Computed values

When BiAg7Se6 (R3, rhombohedral) is calculated with r²SCAN (remark: elastically unstable), the mass density is 7.18 g/cm^3.
We ran r2SCAN+rVV10 on MnZrP2S (P21/m, monoclinic) and found that its mass density is 4.38 g/cm^3, its E_compound − E_competing phases is 199 meV per atom, its cohesive energy (E_coh) is 4.86 eV per atom and its N(EF) is 0.15 per eV per atom.
When CuHf4P (P4/mcc, tetragonal) is calculated with r²SCAN, the average QTAIM charge of Hf is 0.77 e, the average QTAIM charge of Cu is -1.42 e and the average QTAIM charge of P is -1.65 e.
We ran HSE06 on GaCs3O3 (C2/m, monoclinic) and found that its calculated electronic band gap is 4.3 eV.
When a H interstitial in Cd4MgTe5 (R3m, rhombohedral) is calculated with HSE06, the E(+/−) - E_VBM is 1.08 eV and the E_CBM - E(+/−) is 0.70 eV.
When Pd3Bi (Pmma) is calculated with r²SCAN, the C44 is 28.3 GPa, the C55 is 22.8 GPa and the C66 is 28.5 GPa.
We ran HLE17 on CdAgCuSiSe2Te2 (Ama2, orthorhombic) and found that its average electron effective mass is 0.14 m_0.
When Mn at the Cd position in chalcopyrite cadmium silicon diarsenide (1 of 8 replaced) is calculated with HSE06, the calculated widest band gap in the vicinity of the Fermi level is 1.452 eV, the calculated gap between the highest occupied and lowest unoccupied levels is 1.452 eV, the net magnetic moment of the simulation cell (spin only) is 5 μ_B and the maximum local spin moment is 4.490 μ_B. Experimentally, undoped CdSiAs2 (I-42d) has a band gap of 1.55 eV.
We ran r2SCAN+rVV10 on HgK6Se4 (P63mc, hexagonal) and found that its average Bader volume of K is 22.9 Å3, its average Bader volume of Hg is 25.7 Å3 and its average Bader volume of Se is 46.0 Å3.
We ran r2SCAN+rVV10 on C12H12Br6N6Re (P-1, triclinic) and found that its modulus of the Re atomic spin moment with SO coupling is 1.92 μ_B.
We ran r2SCAN+SOC on hole carriers in Sr4SbNTe (Cmcm, orthorhombic) (remark: The undoped crystal's own electrons and holes change the coefficient by 10 μV/K or more up to 10¹⁹ per cm³ at 900 K, and the second set's often at heavier doping and lower temperature too. Those values hang on the gap, and on giving electrons and holes the same relaxation time. r2SCAN usually makes a gap too narrow. HSE06 gives these bands a gap of 1.09 eV) and found that its (PF/τ)_max (300 K, abs(S) ≥ 100 μV/K) is 7.0 ×10¹⁰ W/(m K² s).
We ran HSE06 on Mg4CaBaSb4 (Cmmm, orthorhombic) (constrained to the BaCaMg4Bi4 lattice) and found that its average nearest-neighbor distance is 3.072 Å and its average distance from the Sb site to its 4 nearest neighbors is 2.901 Å.
We ran r²SCAN on a (20-1) slab of Ag4In4WO32Se7 (Cm, monoclinic) and found that its surface formation energy is 0.3 J/m².
We ran vdW-DF2 on Zr4AsN2S (P-6m2, hexagonal) and found that its electronic DOS in a window of about ±0.2 eV centered on the Fermi energy is 0.396 states/eV per atom.
When Ba4Sb3 (I-43d, cubic) is calculated with r2SCAN+rVV10, the average Bader volume of Ba is 30.4 Å3 and the average Bader volume of Sb is 54.3 Å3.
When K3DyAs2S8 (C2/c) is calculated with r2SCAN+rVV10 (remark: 4f levels left out), the E above hull is 0.0 meV per atom and the mass density is 3.06 g/cm^3.
When Hg2SiTe4 (I-42m, tetragonal) is calculated with r2SCAN+rVV10, the E above hull is 18 meV per atom, the cohesive energy (E_coh) is 2.46 eV per atom, the mass density is 6.64 g/cm^3 and the SOC-corrected formation energy is -0.136 eV per atom.
When C6HCl2N3O6 (C2, monoclinic) is calculated with rVV10, the incompressibility is 16 GPa.
When In at the Si position in melt-quenched amorphous Si2N2O (arithmetic mean over sites) is calculated with HSE06 (remark: this method failed its lab check in oxides; a learned potential made the glass; the carrier often lies away from the defect), the E(−/2−) - E_VBM is 4.37 eV and the E_CBM - E(−/2−) is 0.32 eV.
When stannite-type SnHgCu2Te4 (-1.2% [001] uniaxial strain) is calculated with r²SCAN, the average lateral strain is 0.459 %.
When MgBaO2 (P4/nmm, tetragonal) is calculated with r²SCAN, the static dielectric constant is 19.
We ran r2SCAN+U+rVV10 on PdFe2RbCl8 (C2/m, monoclinic) and found that its b-axis hole effective mass is 1.1 m_0 and its mh* (∥ a) is 3.2 m_0.
We ran r2SCAN+rVV10 on ThCaLi2Te4 (P2/m, monoclinic) and found that its centre of gravity of the occupied Te 5p states with respect to the top of the valence band is -1.66 eV.
We ran r²SCAN on AuPd3Sr2As4 (P-4m2, tetragonal) and found that its resistivity–mean free path product along the worst axis is 38.1 ×10⁻¹⁶ Ω m².